[r2SCAN+rVV10 and r2SCAN] RbCu2TaTe4 (Ama2): elastic constant (C11) = 47.4 GPa, elastic constant (C12) = 9.6 GPa, elastic constant (C13) = 13.3 GPa, elastic constant (C22) = 33.2 GPa, elastic constant (C23) = 17.7 GPa, elastic constant (C33) = 57.8 GPa
[r2SCAN+rVV10] C9H8Cl3NO2 (P-1): elastic constant (C45) = 4.0 GPa, elastic constant (C46) = -0.5 GPa, elastic constant (C56) = -1.6 GPa
[DFT (r2SCAN)] TaSbO4 (Pnna): elastic constant (C44) = 53.9 GPa, elastic constant (C55) = 59.1 GPa, elastic constant (C66) = 23.4 GPa
[DFT (r2SCAN)] HfZrTiPd4P4 (Pm): elastic constant (C46) = -0.6 GPa
[DFT (r2SCAN)] LiSr3IrO6 (C2/c): elastic constant (C44) = 57.3 GPa, elastic constant (C55) = 62.4 GPa, elastic constant (C66) = 48.2 GPa, elastic constant (C15) = 6.3 GPa, elastic constant (C25) = -14.6 GPa, elastic constant (C35) = -8.9 GPa
[DFT (r2SCAN)] SrRhCuGe2 (I-4m2): elastic constant (C11) = 150 GPa, elastic constant (C12) = 42.8 GPa, elastic constant (C13) = 61.8 GPa, elastic constant (C33) = 98.2 GPa, elastic constant (C44) = 50.0 GPa, elastic constant (C66) = 26.6 GPa
[r2SCAN+rVV10] Ba2CaLaTe4 (P2/m): elastic constant (C44) = 35.5 GPa, elastic constant (C55) = 34.6 GPa, elastic constant (C66) = 23.8 GPa, elastic constant (C15) = -14.5 GPa, elastic constant (C25) = 14.9 GPa, elastic constant (C35) = 0.0 GPa
[DFT (r2SCAN)] Y4CoPd3 (Pmm2): elastic constant (C44) = 36.9 GPa, elastic constant (C55) = 26.2 GPa, elastic constant (C66) = 37.5 GPa
[DFT (r2SCAN)] LaRu2SbN (Cmcm): elastic constant (C44) = 48.0 GPa, elastic constant (C55) = 75.9 GPa, elastic constant (C66) = 50.3 GPa
[DFT (r2SCAN)] Ag6PtF12 (R-3): elastic constant (C15) = -1.6 GPa
[DFT (r2SCAN)] Fe3Ni12Ge (P4/mmm): elastic constant (C11) = 300 GPa, elastic constant (C12) = 168 GPa, elastic constant (C13) = 167 GPa, elastic constant (C33) = 296 GPa, elastic constant (C44) = 138 GPa, elastic constant (C66) = 140 GPa
[DFT (r2SCAN)] CoIr4Ga5 (P4/mmm): elastic constant (C11) = 361 GPa, elastic constant (C12) = 157 GPa, elastic constant (C13) = 183 GPa, elastic constant (C33) = 309 GPa, elastic constant (C44) = 84.1 GPa, elastic constant (C66) = 83.9 GPa
[DFT (r2SCAN)] Ba2Al3Si2 (C2/m): elastic constant (C44) = 18.5 GPa, elastic constant (C55) = 24.7 GPa, elastic constant (C66) = 42.7 GPa, elastic constant (C15) = -9.4 GPa, elastic constant (C25) = 1.5 GPa, elastic constant (C35) = -9.8 GPa
[r2SCAN+U] NiSeO4 (Cmcm): elastic constant (C11) = 237 GPa, elastic constant (C12) = 63.2 GPa, elastic constant (C13) = 58.9 GPa, elastic constant (C22) = 121 GPa, elastic constant (C23) = 45.8 GPa, elastic constant (C33) = 107 GPa
[r2SCAN+rVV10] KBa4Bi3O (I4/mcm): elastic constant (C11) = 52.2 GPa, elastic constant (C12) = 11.7 GPa, elastic constant (C13) = 17.0 GPa, elastic constant (C33) = 47.4 GPa, elastic constant (C44) = 19.8 GPa, elastic constant (C66) = 15.8 GPa
[r2SCAN+rVV10] 2H graphite (C): elastic constant (C11) = 1106 GPa, elastic constant (C12) = 192 GPa, elastic constant (C13) = -4.6 GPa, elastic constant (C33) = 41.5 GPa, elastic constant (C44) = 4.3 GPa [observed: C11 1060 GPa (graphite, single crystal, 293 K), C12 180 GPa (graphite, 300 K), C13 15 GPa (graphite, single crystal, 293 K), C33 36.5 GPa, C44 4.5 GPa (graphite, single crystal, 293 K)]